Calculated properties

HSE gives Pb2TmSbO6 (R-3) an ε∞ of 5.00, a refractive index of 2.24, a birefringence of 0.005, a below-gap reflectance of 0.146 and an αel of 19.2 Å³ per formula unit. r²SCAN gives AgAu4 (I4/m) a free-carrier plasma frequency of 8.02 eV, a root-mean-square Fermi velocity of 12.9 ×10⁵ m/s, a ρ0λ product of 10.1 ×10⁻¹⁶ Ω m², a ħω_p,min of 7.90 eV, a largest principal value of ωp of 8.08 eV and a ρλ along the most favorable axis of 9.87 ×10⁻¹⁶ Ω m². perturbation theory (r2SCAN) gives GaAl3As4 (P-43m) a high-frequency dielectric constant used as input to AMSET of 9.0. Measurements on EuC10 (Im-3) find a volume of 10.00 Å³/atom (diffraction). r²SCAN gives EuC10 (Im-3) a V/N of 10 A^3/atom. r²SCAN predicts that BaAu4Al (C2/m) has a mean interband ε″ (800–2500 nm) of 40. r²SCAN gives BaAuF6 (P-1) (T = 300 K) an intragrain lattice thermal conductivity along a for a grain size of 100 nm of 1.8 W/(m·K), a κL ∥ b (within one 100 nm grain) of 1.7 W/(m·K) and a lattice thermal conductivity along the c axis within a single 100 nm grain of 1.6 W/(m·K). r2SCAN shifted to the HSE06 gap predicts that RbKPdH2 (I4mm) has a n(E ⊥ c) at 589 nm of 3.53 and a refractive index at 589 nm for light polarized along c of 2.01. r²SCAN gives the (01-12) surface of Li3Al2 (R-3m) (ending in Li over Li and Al and, on the other side, ending in Li over Al) a mean surface energy γ of 0.88 J m⁻² and a tensile surface stress averaged over both faces and all in-plane directions of 0.3 N/m. r2SCAN+SOC gives NbVMo2 (Fm-3m) an electronic density of states near the Fermi level (within about 0.2 eV) of 0.651 states/eV per atom and a mean magnitude of the group velocity on the Fermi surface of 6.797 10⁵ m/s. r2SCAN+rVV10 predicts that K2BaHg2Se4 (C2/m) has an E above hull of 30 meV per atom, an E_coh per atom of 2.95 eV per atom, a density of 5.52 g/cm3 and a DFT+SOC formation energy of -1.138 eV per atom. r²SCAN gives TiSn2 (Fddd) a lightness in the CIE L*a*b* color space of 77, an a* of 0.00, a CIE 1976 b* coordinate of 4 and a chroma (C*ab) of 4. r²SCAN gives a (001)-oriented ThCr2Si2-type SrCo2Si2 surface (I4/mmm) (terminated by half a layer of Sr over Si) a workfunction of 1.7 eV.